Q: What does r2SCAN give for Ta5Mo2 [C2/m]?
A: The energy above hull is 42 meV/atom, the cohesive energy is 7.39 eV/atom, the states at Fermi level is 0.87 per eV per atom, the unenhanced Sommerfeld coefficient is 14.28 mJ/(mol K²), the density is 15.06 g/cm³ and the formation energy with spin-orbit coupling is -0.104 eV/atom.

Q: What does PBEsol+DMFT give for orthorhombic GdPdAl [Pnma]?
A: The electronic heat capacity coefficient γ is 3.606 mJ/(mol K²).

Q: What does r2SCAN give for tetragonal Zr$_{2}$WZn [P4/mmm]?
A: The energy above hull is 131 meV/atom, the cohesive energy is 5.29 eV/atom, the states at Fermi level is 0.83 per eV per atom, the unenhanced Sommerfeld coefficient is 7.88 mJ/(mol K²), the density is 9.55 g/cm³ and the formation energy with spin-orbit coupling is -0.069 eV/atom.

Task: estimate the r2SCAN+U result for tetragonal Nd$_{2}$Mo$_{2}$O$_{7}$ [I4$_{1}$/a].
Answer: isochoric heat capacity (50 K) 36 J/(mol K), isochoric heat capacity (100 K) 91 J/(mol K), isochoric heat capacity (200 K) 175 J/(mol K), isochoric heat capacity (298 K) 217 J/(mol K), isochoric heat capacity (600 K) 257 J/(mol K) and isochoric heat capacity (1000 K) 268 J/(mol K)

Q: What does r2SCAN give for Rh3PtB [C2/m]?
A: The energy above hull is 79 meV/atom, the cohesive energy is 5.78 eV/atom, the states at Fermi level is 0.90 per eV per atom, the unenhanced Sommerfeld coefficient is 10.65 mJ/(mol K²), the density is 13.16 g/cm³ and the formation energy with spin-orbit coupling is -0.144 eV/atom.

Q: What does r2SCAN give for tetragonal Ni$_{2}$IrGa [P4/mmm]?
A: The energy above hull is 23 meV/atom, the cohesive energy is 5.06 eV/atom, the states at Fermi level is 0.69 per eV per atom, the unenhanced Sommerfeld coefficient is 6.52 mJ/(mol K²), the density is 12.86 g/cm³ and the formation energy with spin-orbit coupling is -0.237 eV/atom.

Q: What does r2SCAN give for orthorhombic SrMg$_{5}$Zn$_{3}$ [Cmcm]?
A: The energy above hull is 64 meV/atom, the cohesive energy is 1.72 eV/atom, the states at Fermi level is 0.38 per eV per atom, the unenhanced Sommerfeld coefficient is 8.10 mJ/(mol K²) and the density is 3.20 g/cm³.

Q: What does r2SCAN give for trigonal LaYCu$_{2}$Si$_{2}$ [P-3m1]?
A: The energy above hull is 0.0 meV/atom, the cohesive energy is 4.90 eV/atom, the states at Fermi level is 0.31 per eV per atom, the unenhanced Sommerfeld coefficient is 4.38 mJ/(mol K²) and the density is 5.69 g/cm³.

Task: estimate the r2SCAN result for tetragonal Ti$_{3}$Ni$_{4}$Bi$_{4}$ [I-42m].
Answer: vibrational entropy (50 K) 40 J/(mol K), vibrational entropy (100 K) 124 J/(mol K), vibrational entropy (200 K) 270 J/(mol K), vibrational entropy (298 K) 368 J/(mol K), vibrational entropy (600 K) 553 J/(mol K) and vibrational entropy (1000 K) 693 J/(mol K)

Q: What does r2SCAN give for tetragonal Nb$_{5}$Ga$_{2}$Al [I4/mcm]?
A: The energy above hull is 46 meV/atom, the cohesive energy is 5.54 eV/atom, the states at Fermi level is 0.57 per eV per atom, the unenhanced Sommerfeld coefficient is 10.64 mJ/(mol K²) and the density is 7.67 g/cm³.

Q: What does r2SCAN give for trigonal ordered Ta$_{0.5}$Nb$_{1.5}$GaB [P3m1]?
A: The energy above hull is 116 meV/atom, the cohesive energy is 6.20 eV/atom, the states at Fermi level is 0.23 per eV per atom, the unenhanced Sommerfeld coefficient is 2.20 mJ/(mol K²), the density is 8.56 g/cm³ and the formation energy with spin-orbit coupling is -0.540 eV/atom.

Q: What does r2SCAN give for Ti3O [P312]?
A: The vibrational entropy (50 K) is 2.4 J/(mol K), the vibrational entropy (100 K) is 15.2 J/(mol K), the vibrational entropy (200 K) is 51.6 J/(mol K), the vibrational entropy (298 K) is 82.4 J/(mol K), the vibrational entropy (600 K) is 145.6 J/(mol K) and the vibrational entropy (1000 K) is 195.2 J/(mol K).

Task: estimate the r2SCAN result for tetragonal LaY$_{2}$In$_{3}$ [P4/mmm].
Answer: energy above hull 15 meV/atom, cohesive energy 3.85 eV/atom, states at Fermi level 0.49 per eV per atom, unenhanced Sommerfeld coefficient 7.02 mJ/(mol K²) and density 6.56 g/cm³

Q: What does PBEsol+DMFT give for RuCoAl2 [Cmmm]?
A: The electronic heat capacity coefficient γ is 4.500 mJ/(mol K²).

Task: estimate the r2SCAN result for cubic Gd$_{3}$S$_{4}$ [I-43d].
Answer: energy above hull 55 meV/atom, cohesive energy 5.69 eV/atom, states at Fermi level 0.84 per eV per atom, unenhanced Sommerfeld coefficient 13.79 mJ/(mol K²) and density 6.72 g/cm³

Q: What does r2SCAN give for monoclinic Sr$_{3}$Ir$_{2}$As$_{4}$ [C2/m]?
A: The energy above hull is 85 meV/atom, the cohesive energy is 4.35 eV/atom, the states at Fermi level is 0.38 per eV per atom, the unenhanced Sommerfeld coefficient is 8.19 mJ/(mol K²), the density is 7.36 g/cm³ and the formation energy with spin-orbit coupling is -0.885 eV/atom.

Q: What does r2SCAN+U+rVV10 give for monoclinic Ag$_{3}$Mn$_{2}$Cl$_{8}$ [C2/m]?
A: The energy above hull is 41 meV/atom, the states at Fermi level is 0.38 per eV per atom, the unenhanced Sommerfeld coefficient is 11.6 mJ/(mol K²) and the density is 4.04 g/cm³.

Q: What does r2SCAN give for CaLa2HfO6 [P21/c]?
A: The isochoric heat capacity (50 K) is 42 J/(mol K), the isochoric heat capacity (100 K) is 99 J/(mol K), the isochoric heat capacity (200 K) is 172 J/(mol K), the isochoric heat capacity (298 K) is 206 J/(mol K), the isochoric heat capacity (600 K) is 237 J/(mol K) and the isochoric heat capacity (1000 K) is 245 J/(mol K).

Task: estimate the r2SCAN result for ThRuGa2 [P21/m].
Answer: energy above hull 13 meV/atom, cohesive energy 5.11 eV/atom, states at Fermi level 0.41 per eV per atom, unenhanced Sommerfeld coefficient 3.84 mJ/(mol K²), density 10.21 g/cm³ and formation energy with spin-orbit coupling -0.627 eV/atom

Q: What does r2SCAN, harmonic, at constant volume give for TaC [P63/mmc]?
A: The harmonic heat capacity at 298 K by r2SCAN is 36.0 J/(mol K).
In experiments on TaC (Fm-3m), the heat capacity is 8.76 cal/(mol K) (298.15 K, low-temperature calorimetry).

Q: What does r2SCAN give for ThAu2Si2 [I4/mmm]?
A: The energy above hull is 2 meV/atom, the cohesive energy is 5.00 eV/atom, the states at Fermi level is 0.30 per eV per atom, the unenhanced Sommerfeld coefficient is 3.50 mJ/(mol K²), the density is 11.83 g/cm³ and the formation energy with spin-orbit coupling is -0.594 eV/atom.

Q: What does r2SCAN give for monoclinic platinum monogermanide (PtGe) [C2/m]?
A: The energy above hull is 100 meV/atom, the cohesive energy is 5.15 eV/atom, the states at Fermi level is 0.31 per eV per atom, the unenhanced Sommerfeld coefficient is 1.48 mJ/(mol K²), the density is 13.1 g/cm³ and the formation energy with spin-orbit coupling is -0.339 eV/atom.
Experiment gives PtGe (Pnma) a Sommerfeld coefficient of 1.39 mJ/(mol K²) (below 6 K, from the heat capacity, on a polycrystal) and a formation enthalpy of -91 kJ/mol (by direct synthesis calorimetry).

Task: estimate the r2SCAN, quasi-harmonic to first order, at constant pressure, with the electrons' part, if any result for orthorhombic Pd$_{5}$Al$_{6}$ [Immm].
Answer: heat capacity at constant pressure at 300 K by r2SCAN 261 J/(mol K)

Task: estimate the r2SCAN+U result for hexagonal FeInO$_{3}$.
Answer: vibrational entropy (50 K) 5.0 J/(mol K), vibrational entropy (100 K) 21.0 J/(mol K), vibrational entropy (200 K) 60.0 J/(mol K), vibrational entropy (298 K) 94.5 J/(mol K), vibrational entropy (600 K) 170.5 J/(mol K) and vibrational entropy (1000 K) 231.5 J/(mol K)

Q: What does PBEsol+DMFT give for Zr3NiCu2Al3 [P-62m]?
A: The electronic heat capacity coefficient γ is 11.745 mJ/(mol K²).

Task: estimate the r2SCAN result for YSc4Al2 [R-3m].
Answer: energy above hull 49 meV/atom, cohesive energy 4.19 eV/atom, states at Fermi level 0.84 per eV per atom, unenhanced Sommerfeld coefficient 13.79 mJ/(mol K²) and density 3.36 g/cm³

Q: What does r2SCAN give for monoclinic CoRh$_{2}$Ge$_{4}$ [C2/m]?
A: The energy above hull is 65 meV/atom, the cohesive energy is 4.73 eV/atom, the states at Fermi level is 0.36 per eV per atom, the unenhanced Sommerfeld coefficient is 5.95 mJ/(mol K²) and the density is 8.21 g/cm³.

Q: What does PBEsol+DMFT give for VSn [P6/mmm] (-1% biaxial strain in the (10-10) plane)?
A: The electronic heat capacity coefficient γ is 7.184 mJ/(mol K²).

Q: What does PBEsol+DMFT give for tetragonal MgTaCo$_{2}$ [P4/mmm]?
A: The electronic heat capacity coefficient γ is 15.660 mJ/(mol K²).

Task: estimate the r2SCAN result for EuRhSi3 [I4mm].
Answer: energy above hull 0.0 meV/atom, cohesive energy 5.07 eV/atom, states at Fermi level 0.44 per eV per atom, unenhanced Sommerfeld coefficient 5.15 mJ/(mol K²) and density 6.46 g/cm³

Task: estimate the PBEsol+DMFT result for MnGe2 [Fmmm].
Answer: electronic heat capacity coefficient γ 42.57 mJ/(mol K²)

Q: What does r2SCAN, quasi-harmonic to first order, at constant pressure, with the electrons' part, if any give for tetragonal Cd$_{3}$BeSe$_{4}$ [I-42m]?
A: The heat capacity at constant pressure at 300 K by r2SCAN is 186.4 J/(mol K).